DFT results

NaCuZnS₂ (space group No. 156); DFT (r2SCAN); calculated Eg (direct) 0.63 eV
K₂ZnSiSe₄ (space group No. 121); hybrid DFT (HSE06); calculated Eg (direct) 3.51 eV
K₂Cu₂ThS₄ (space group No. 12); hybrid DFT (HSE06); calculated Eg (direct) 1.95 eV [experiment: band gap = 2.17 eV (optical measurement)]
Cs2MgSnTe4 (space group I-42m); hybrid DFT (HSE06); calculated Eg (direct) 2.20 eV
dolomite-type MgSn(BO₃)₂; hybrid DFT (HSE06); calculated Eg (direct) 5.93 eV
AlSiCN (space group No. 156); r2SCANh; calculated Eg (direct) 1.52 eV; mass density 3.19 g/cm³
Pb₂LuSbO₆ (space group No. 15); hybrid DFT (HSE06); calculated Eg (direct) 3.94 eV
K₃Ba₂MgSb₃ (space group No. 38); hybrid DFT (HSE06); calculated Eg (direct) 1.33 eV; mass density 3.83 g/cm³
Be2Al2O5 (space group C2221); DFT (r2SCAN); calculated Eg (direct) 7.06 eV
Al2V4O13 (space group C2); DFT-PBE; calculated Eg (direct) 2.58 eV
Th(PO₄)I (space group No. 14); r2SCAN+rVV10; calculated Eg (direct) 3.10 eV
NaSn(SO₄)F (space group No. 2); hybrid DFT (HSE06); calculated Eg (direct) 4.80 eV